Compound  Symmetry  Case  Theory  Remark  Result  expt.
LiPd2Sn  Fm-3m  -  DFT-HSE06  -  mean atomic volume 16 Å^3/atom  volume 15.36 Å³/atom (diffraction)
perovskite BaZrS$_{3}$  Pnma  r2SCAN+rVV10 optimized structure  DFT-r2SCAN  of the electrons alone, at long wavelengths  optical refractive index 2.87; refractive index anisotropy (Δn) 0.0229  -
tetragonal NiRh$_{3}$  P4/mmm  -  DFT-r2SCAN  -  CIELAB lightness L* 91; CIELAB red-green coordinate a* 0.00; color parameter b* 2; chroma (C*$_{ab}$) 2  -
rhombohedral CaY$_{3}$Au$_{4}$  R$\bar{3}$m  -  DFT-r2SCAN  -  C$_{abs}$/V of a small sphere in water (400–700 nm) 33 μm²/μm³; C$_{abs}$/V of a small sphere in water (700–1350 nm) 5.6 μm²/μm³  -
Co3Ga2  P4/mmm  -  DFT-r2SCAN  -  bulk modulus B 182 GPa  -
monoclinic MgMnInCl$_{5}$  C2/c  -  r²SCAN+U+rVV10 shifted to the HSE06 gap  -  n(589 nm) at 35° from the a axis 1.87; refractive index n along [010] at λ = 589 nm 1.90; n(589 nm) at 55° from c 1.91  -
RuIn3  P42/mnm  +1% biaxial strain in the (110) plane  PET-OMAD-S+D3(BJ) (machine-learned potential)  -  lowest zone-centre optic mode frequency (negative when imaginary) 47.52 cm^-1  -
monoclinic ZrO$_{2}$  -  nearest-neighbor Si$_{Zr}$–F$_{i}$ pair  DFT-r2SCAN  some electrons of Si_Zr–F_i(-3) may be the host's own; Si_Zr–F_i can rearrange into a lower defect  transition level (3-/-) above E$_{v}$ 4.37 eV  -
orthorhombic Li$_{3}$RhH$_{4}$  Cmcm  -  DFT-r2SCAN  -  static dielectric constant κ 20  -
MnFeBr4  C2/m  -  r²SCAN+U+rVV10  -  hole effective mass along the b axis 1.1 m0; hole mass along the a-axis 1.8 m0  -
LaZn3Ga3  P21/m  -  DFT-r2SCAN  -  bulk modulus B 73 GPa  -
triclinic ZnInAlTe$_{2}$Se$_{2}$  P1  -  r²SCAN and r²SCAN+rVV10  signs depend on the cell's orientation  EO coefficient r63 4.63 pm/V; EO coefficient r52 3.72 pm/V; EO coefficient r41 3.66 pm/V; EO coefficient r11 0.87 pm/V; EO coefficient r53 0.78 pm/V; EO coefficient r42 -0.69 pm/V  -